Calculated properties

Compound & Space group & Method & Remark & Result & measured \\
\hline
silicon hexaboride & #221 & revTPSS & from a calculation that gave no moduli & C11 413 GPa; C12 23.9 GPa; C13 23.9 GPa; C33 413 GPa; C44 -11.6 GPa; C66 -11.6 GPa & - \\
rock-salt vanadium nitride & #225 & B3LYP & in the listed cell's axes, as a mean over any domains of the calculated I4/mmm structure & C11 577 GPa; C12 86.2 GPa; C13 86.2 GPa; C33 577 GPa; C44 148 GPa; C66 148 GPa & VN (Fm-3m): C12 135 GPa (film, line-focus acoustic microscopy); VN (cubic, Fm-3m): C11 530 GPa (epitaxial single-crystal film on MgO(001), 1.2 um thick, SAW velocity directional variation), C44 132 GPa (epitaxial single-crystal film on MgO(001), 2.6 um thick, SAW velocity directional variation) \\
Ga4NAs2Sb & #160 & MACE-MPA-0 (machine-learned potential) & - & C11 55.86 GPa; C12 76.05 GPa; C13 43.29 GPa; C33 129.5 GPa; C44 22.39 GPa & - \\
LaSc2O4I & #123 & MACE-MPA-0 (machine-learned potential) & doubtful: the cell is unstable against strain in DFT & C11 177.3 GPa; C12 67.59 GPa; C13 10.36 GPa; C33 74.34 GPa; C44 -16.25 GPa & - \\